optB88-vdW predicts that Y4Hf3 (I4/mmm) (+3% biaxial strain in the (001) plane, other dimensions held) (remark: doubtful: the average over energy may be far from the value at the Fermi level itself, and can even change the other way) has a density of states within about 0.2 eV of the Fermi energy of 1.786 states/eV per atom.

r2SCAN gives Al2 Li2 Pt1 (R-3m) a Pt 5d orbital occupancy per atom of 9.1, a normalized first moment of the occupied Pt 5d projected density of states about E_F of -4.01 eV, an Al 3p orbital occupancy per atom of 2.5 and a normalized first moment of the occupied Al 3p projected density of states about E_F of -3.20 eV.

r²SCANh, of the electrons alone, at long wavelengths gives O9 Pb3 W2 (R-3m) a Δn of 0.143 and a refractive index of 2.487.

HSE06 gives Ba3 Ca1 O9 Ru2 (P63/mmc) (remark: not the ground state; doubtful) a largest atomic spin magnetic moment of 1.157 μB.

r²SCAN+rVV10 shifted to the HSE06 gap predicts that C12H30I4N2 (C2/m) has a refractive index (589 nm, 23° from c) of 1.69, a n (E ∥ b, λ = 589 nm) of 1.72 and an index of refraction at 12° to the a-axis for a wavelength of 589 nm of 3.02.

r²SCAN with HSE06 band edges gives O-site F in double perovskite Ba2ZnMoO6 (remark: further charges may be stable) an E(0/+) - E_VBM of 2.91 eV and an E_CBM - E(0/+) of 0.71 eV.

r2SCAN predicts that lithium fluoride (LiF) (Pnma) has a decomposition energy (negative if stable) of 70 meV atom⁻¹.

DD-r²SCANH with spin-orbit coupling gives sodium niobium oxide (NaNbO3) (Pbcm) a computed E_g of 6.88 eV. As measured, NaNbO3 (orthorhombic perovskite, Pbcm) has a band gap of 3.45 eV.

HSE06 predicts that Cl6 Hg1 Tl2 U1 (P1) has a largest magnitude of the magnetisation integrated over one U-centred atomic sphere of 1.86 μB.

r2SCAN predicts that La5Co2 (C2/c) has an orbital-resolved DOS at E_F for La 5d (eV⁻¹ per La atom) of 0.72, an orbital-resolved DOS at E_F for La 4f (eV⁻¹ per La atom) of 0.071 and an orbital-resolved DOS at E_F for Co 3d (eV⁻¹ per Co atom) of 0.44.

r2SCAN predicts that Co2 Si2 Sr1 (Fddd) has a compression modulus of 101 GPa.

r2SCAN predicts that Ga2 Mg1 Sr2 (C2/m) has an elastic stiffness constant C44 of 24.6 GPa, an elastic stiffness constant C55 of 16.7 GPa, an elastic stiffness constant C66 of 26.8 GPa, an elastic stiffness constant C15 of -7.7 GPa, an elastic stiffness constant C25 of 6.3 GPa and an elastic stiffness constant C35 of -5.7 GPa.

r2SCAN predicts that rhombohedral alite (tricalcium silicate) has an ab-plane effective electron mass of 0.50 m_e and an electron m* (∥ c) of 0.50 m_e.

r²SCAN with HSE06 band edges gives interstitial H in As3 Sr2 Zn2 (C2/m) (at the allowed chemical potentials that minimize its formation energy) a defect formation energy E^f for a mid-gap Fermi level of 1.33 eV.

r²SCAN+rVV10 gives Sr2SnS3 (Immm) a hole effective mass along the b axis of 0.14 m_e, a hole mass parallel to the c-axis of 4.3 m_e and a m*_h,a of 5.5 m_e.

EAM (force field) predicts that Ag1 Pd2 Zr1 (P63/mmc) has a modulus of rigidity (Hill average) of 16.36 GPa, a modulus of elasticity (Hill average) of 47.14 GPa, a stiffness matrix element C11 of 156.2 GPa, a stiffness matrix element C12 of 146.0 GPa, a stiffness matrix element C13 of 95.46 GPa and a stiffness matrix element C33 of 217.6 GPa.

r2SCAN gives Ag1 Cl2 F4 Pd1 (P-1) a compression modulus of 36 GPa.

r2SCAN gives Co1 Pt1 Ti2 (P2/m) an absolute value of the spin moment μ_S at the Ti site (SOC included) of 0.35 μB, an absolute value of the spin moment μ_S at the Co site (SOC included) of 1.38 μB and a net spin moment with SOC of 0.31 μB per formula unit.

r2SCAN gives In1 Pd2 Ti1 (P4/mmm) an E_form of -0.60 eV/atom.

r²SCAN shifted to the HSE06 gap predicts that SrAl2GeO6 (C2/c) has a n (E ∥ b, λ = 589 nm) of 1.63, a refractive index along the a axis at 589 nm of 1.63 and a RI (λ = 589 nm, ⊥ ab plane) of 1.68.

r²SCAN+rVV10 gives the (116) surface plane of Ca1 In7 Pt2 (I4/mmm) a WF of 4.12 eV.

PBEsol predicts that Cr3 Si4 (I4/mmm) has a volume per atom of 11.6 Å3/atom.

r2SCAN gives Zr 3d in TiP-type zirconium monophosphide (reference: zirconium, in space group 194) a core-level binding energy referenced to the Fermi level of 179.55 eV, a core-electron binding energy shift (ΔCEBE) of 0.75 eV, an initial-state shift of 0.65 eV and a final-state contribution to the CLS of 0.11 eV.

HSE06 gives In on Sn's site next to interstitial H in rutile SnO2 (P42/mnm) a binding energy of the complex (energy cost of separating the pair) for p-type limit, E_F = E_v of 0.09 eV, a binding energy of the complex (energy cost of separating the pair) for E_F = E_v + E_g/2 of 0.63 eV, a binding energy of the complex (energy cost of separating the pair) for n-type limit, E_F = E_c of 0.63 eV and a binding energy of the complex (energy cost of separating the pair) for neutral pair from neutral constituents of 2.94 eV.

r²SCAN+rVV10 with HSE06 band edges gives P-4m2 HgCdTe2(100) [zincblende (110)] on P21/m V2O5(001) a VBM of HgCdTe2 relative to V2O5 of 2.54 eV and a CBM of HgCdTe2 relative to V2O5 of 0.138 eV.

evGW0@r²SCAN predicts that Bi2 Cs2 O5 (P1) (-1.5% uniaxial deformation along [100]) has a computed E_g of 3.25 eV.

PBEsol predicts that ordered AlP0.8As0.2 (I-4m2) has a computed min. direct gap of 1.500 eV.

r2SCAN predicts that O6 Pb3 U1 (Pnma) has a volume per atom of 17.6 Å3/atom. As measured, it has a volume of 17.39 Å³/atom (diffraction).

HSE06 + SOC predicts that electrons in Ag2S2O7 (P-1) has a Seebeck coefficient at 600 K and a carrier concentration of 1e+18 cm⁻³ of -496 μV K⁻¹, a Seebeck coefficient at 600 K and a carrier concentration of 1e+19 cm⁻³ of -300 μV K⁻¹ and a Seebeck coefficient at 600 K and a carrier concentration of 1e+20 cm⁻³ of -126 μV K⁻¹.

r²SCAN+rVV10 with HSE06 band edges predicts that a vacant S site in strontium indium sulfide (SrIn2S4) (Fddd) (32h site at (0.0, 0.09, 0.5)) (remark: further charges may be stable) has an E(0/2+) - E_VBM of 1.52 eV, an E_CBM - E(0/2+) of 1.70 eV, an E(−/0) - E_VBM of 2.97 eV and an E_CBM - E(−/0) of 0.25 eV.

HSE06 gives electrons in Tm2Si2O7 (C2/m) a maximum power factor divided by relaxation time at 300 K of 2.9 ×10¹⁰ W/(m K² s), a maximum power factor divided by relaxation time at 600 K of 8.0 ×10¹⁰ W/(m K² s) and a maximum power factor divided by relaxation time at 900 K of 14 ×10¹⁰ W/(m K² s).

r2SCAN gives Nb5 V1 (C2/m) an orbital-resolved DOS at E_F for Nb 4d (eV⁻¹ per Nb atom) of 1.00 and an orbital-resolved DOS at E_F for V 3d (eV⁻¹ per V atom) of 1.01.